First-principles data

DFT (r2SCAN) gives the (10-11) surface of Mo3AlB8 (space group P6/mmm) a surface formation energy of 1.55 J/m2.
DFT (r2SCAN) predicts that the NaZr2N3 (1 3 1) surface (space group C2/m) has a surface ionisation energy of 3.92 eV.
DFT (r2SCAN) gives La3AgAl3 (space group C2/m) a minimum Al–Al interatomic distance of 2.61 Å, a distance between the nearest silver and aluminum atoms of 2.69 Å and a distance between the nearest lanthanum and aluminum atoms of 3.19 Å.
hybrid DFT (HSE06) gives BaCa2CuSi2O8 (space group P-3m1) a magnetization M of 0.07 μB/atom.
DFT (r2SCAN) predicts that Pt5Ge2 (space group P4/mmm) has a cell volume per atom of 15.8 Å³ per atom.
DFT (r2SCAN) predicts that Y6Rh2Ga (space group Immm) has an unscreened plasma frequency of 1.59 eV, an rms band velocity at the Fermi level of 1.88 ×10⁵ m/s, a ρ_0 × λ of 40.2 ×10⁻¹⁶ Ω m², a min. plasma freq. of 1.43 eV, an ω_p,max of 1.88 eV and a product of resistivity and electron mean free path along the most favourable axis of 28.8 ×10⁻¹⁶ Ω m².
r²SCAN+rVV10 shifted to the HSE06 gap gives NaScPo2 (space group R-3m) a n_∞ of 2.99, an electronic part of the relative permittivity (ε_el) of 8.91, an optical constant n at 589 nm of 3.75, a long-wavelength Δn of 0.348, a double refraction for 589 nm light of 0.843 and a direct-transition absorption onset at α = 1 × 10⁴ cm⁻¹ of 1.82 eV.
DFT (r2SCAN) predicts that MgHfPdIn (space group F-43m) has a 5p-projected electron count per In site in the occupied bands of 2.9 and a band center ε_5p − E_F of occupied In states of -3.10 eV.
AM05+U gives MgCdCu4O6 (space group Pmm2) a cell volume per atom of 10.7 Å³ per atom.
DFT (r2SCAN) gives CaIr4As12 (space group Im-3) a CIELAB lightness of 74, a redness (a*) of -3, a colour coordinate b* of 0.00 and a metric chroma C*_ab of 3.
r²SCAN+rVV10 predicts that cubic ScAs (100) deposited on body-centered cubic Mo (100) has a separation work of 2.81 J/m2, a minimum distance across the interface d_min of 2.52 Å and a Φ(film) − Φ(substrate) of 0.28 eV.
DFT (r2SCAN) predicts that CsSb2F11 (space group P21/c) has a convex hull distance ΔE_hull of 0.0 meV atom⁻¹, an E_coh of 3.75 eV per atom, a volumetric mass density of 4.06 g/cc and a formation enthalpy with spin-orbit coupling of -2.636 eV per atom.
r²SCAN+rVV10 gives the point defect V(Ta) (q = 0) in ScTaAl4 (space group F-43m) (24-atom supercell) (remark: doubtful) a density of electronic states g(E) within roughly 0.4 eV on either side of the Fermi level of 0.248 states/eV per atom.
hybrid DFT (HSE06) predicts that Co2Ga3 (space group P-3m1) has a density of electronic states g(E) within roughly 0.2 eV on either side of the Fermi level of 0.599 states/eV per atom, a VRH shear modulus G of 70.60 GPa, a Young's modulus (Voigt–Reuss–Hill average) of 184.4 GPa, an elastic stiffness constant C11 of 259.8 GPa, an elastic stiffness constant C12 of 118.9 GPa and an elastic stiffness constant C13 of 84.63 GPa.
DFT (r2SCAN) gives β-Li3TaO4 (for T = 300 K) a phonon thermal conductivity (κ_ph) of 3.0 W/(m·K), a lattice thermal conductivity κ_l in the absence of isotopic disorder of 3.0 W/(m·K), a κ_lat (grain size 100 nm) of 2.3 W/(m·K), a phononic thermal diffusivity of 0.88 mm²/s, a C_V of 3.35 MJ/(m³ K) and an anharmonic phonon linewidth as a percentage of phonon frequency (weighted by heat capacity) of 4.3.
DFT (r2SCAN) predicts that Ca2MgRh5Si2 (space group P4/mbm) has a 4d-projected electron count per Rh site in the occupied bands of 8.7, a band center ε_4d − E_F of occupied Rh states of -2.43 eV, a 3p-projected electron count per Si site in the occupied bands of 2.8 and a band center ε_3p − E_F of occupied Si states of -4.13 eV.
DFT (r2SCAN) predicts that BaYCuS3 (space group Cmcm) (+1.12% shear strain between [001] and [010]) (remark: without LO-TO splitting) has a highest-frequency Γ mode without LO–TO splitting of 318 cm^-1.
r²SCAN+rVV10 gives CsCeHgTe3 (space group Cmcm) a largest sphere-integrated spin magnetic moment of 1.05 μ_B and an energy change from the most favourable altermagnetic order to the most favourable competing order of -0.8 meV per magnetic atom.
DFT (r2SCAN) gives Fe2Co2Al7 (space group C2/m) a ρλ along the worst axis of 31.4 ×10⁻¹⁶ Ω m² and a transport spin polarisation of 95 %.
DFT (r2SCAN) predicts that the NaNiIO6 (2-1-11) surface (space group P312) (non-spin-polarized) (remark: may be polar) has a surface formation energy of 1.06 J/m2.
DFT (r2SCAN) gives Sr3TiRuO7 (space group I4mm) a magnetic moment at the Ru site of 1.10 μ_B.
r²SCAN+rVV10 predicts that Cs3Ac3ThSe8 (space group R-3m) has a frequency of the highest phonon mode of 186 cm^-1, a highest Γ-point LO phonon wavenumber of 186 cm^-1, an average phonon wavenumber of 99 cm^-1, a Debye characteristic temperature from the first moment of the phonon spectrum of 189 K, a maximum phonon gap width Δω_max of 14 cm^-1 and a zero-point vibrational energy (ZPVE) of 18.3 meV atom⁻¹.
DFT (r2SCAN) gives Pd6InBi (space group P4/mmm) a CIELAB lightness of 85, a redness (a*) of 0.00, a colour coordinate b* of 2 and a metric chroma C*_ab of 2.
hybrid DFT (HSE06) predicts that Tl3AgMn2Cl8 (space group P-3m1) has a size of the largest magnetic moment inside any manganese atomic sphere of 4.28 μ_B.
DFT (r2SCAN) gives Zr5Co4Pt (space group P4/mmm) an elastic stiffness C11 of 196 GPa, an elastic stiffness C12 of 104 GPa, an elastic stiffness C13 of 112 GPa, an elastic stiffness C33 of 203 GPa, an elastic stiffness C44 of 58.8 GPa and an elastic stiffness C66 of 60.2 GPa.
hybrid DFT (HSE06) predicts that Cd4ZnS5 (space group R3m) (+1.6% biaxial strain parallel to (0001)) has a calculated E_g of 2.19 eV.
DFT (r2SCAN) predicts that the 189Os Mössbauer effect in EuRuOsP2 (space group I-4m2) has an Os isomer shift relative to a ¹⁸⁹Ir source of 0.56 mm/s.
DFT (r2SCAN) predicts that TbCoGe (space group Pnma) has a ρλ along the worst axis of 26.0 ×10⁻¹⁶ Ω m².
DFT (r2SCAN) gives PbGaF7 (space group C2/m) a r2SCAN high-frequency relative permittivity of 2.91.
Experimentally, Ca2Pt3O8 (R-3m) has a volume of 13.13 Å³/atom (diffraction). DFT (r2SCAN) predicts that Ca2Pt3O8 (space group R-3m) has a cell volume per atom of 13.2 Å³ per atom.
r²SCAN+U gives MoBO3 (space group P63/m) a calculated E_g of 3.83 eV.
r²SCAN+rVV10 with HSE06 band edges gives the trigonal Mg3Sb2 (0001)/cubic Ge (111) heterojunction a valence band lineup (film measured from the substrate) of -0.173 eV and a conduction band lineup (film measured from the substrate) of -0.326 eV.